First-principles data

r2SCAN meta-GGA gives CaY<sub>2</sub>Rh<sub>2</sub> (P4/mbm) a ΔE<sub>f</sub> of -0.6 eV per atom.

r2SCAN meta-GGA gives BaSnRuO<sub>5</sub> (R-3m) a ΔE<sub>f</sub> of -1.9 eV per atom.

r²SCAN+rVV10 predicts that TiMoCo<sub>4</sub>Ag<sub>2</sub> (P-4m2) (remark: doubtful: it includes the strain energy of another functional's geometry) has a ΔE<sub>f</sub> of 0.4 eV per atom.

r2SCAN meta-GGA predicts that VCrRh<sub>10</sub> (Imm2) (remark: doubtful: it includes the strain energy of another functional's geometry) has a ΔE<sub>f</sub> of -0.1 eV per atom.

DFT-LDA predicts that NbNiPt (Pma2) (remark: doubtful: it includes the strain energy of another functional's geometry) has a ΔE<sub>f</sub> of -0.3 eV per atom.

r2SCAN meta-GGA gives Co<sub>2</sub>Pd<sub>4</sub>As<sub>3</sub> (Amm2) a ΔE<sub>f</sub> of -0.3 eV per atom.

r2SCAN meta-GGA gives Li2CaO2 (P-3m1) a ΔE<sub>f</sub> of -2.5 eV per atom.

PET-OMat-S (machine-learned potential) predicts that Nb2NiPtGe2 (P21/c) (2 + 2 superlattice) has a ΔE<sub>f</sub> of -0.5 eV per atom.

RPA@r²SCAN gives Ni4GeSi (P4/mmm) a ΔE<sub>f</sub> of -0.2 eV per atom.

r2SCAN meta-GGA gives Mg2Cu3Si (R-3m) a ΔE<sub>f</sub> of -0.2 eV per atom.

Experiment gives CuCrO2 (R-3m) a formation enthalpy of -670.8 kJ/mol (delafossite 3R, powder, 298 K, third-law analysis of literature emf data with measured heat capacity). revTPSS predicts that CuCrO2 (R-3m) has a ΔE<sub>f</sub> of -1.4 eV per atom.

r2SCAN meta-GGA gives Sc<sub>2</sub>Pt<sub>9</sub>Zn (P4/mmm) a ΔE<sub>f</sub> of -0.9 eV per atom.

SCAN+rVV10 predicts that NbW3Mo8 (Cmmm) (remark: doubtful: it includes the strain energy of another functional's geometry) has a ΔE<sub>f</sub> of 0.0 eV per atom.

r²SCAN+rVV10 gives C<sub>16</sub>H<sub>18</sub>NO<sub>3</sub>P (P-1) a ΔE<sub>f</sub> of -0.3 eV per atom.

PET-OMat-S (machine-learned potential) gives Mn<sub>3</sub>Pd<sub>2</sub> (P4/mmm) (remark: not the ground state) a ΔE<sub>f</sub> of -0.1 eV per atom.

r2SCAN meta-GGA predicts that AgGa2O2(PO4) (C2/c) has a ΔE<sub>f</sub> of -1.9 eV per atom.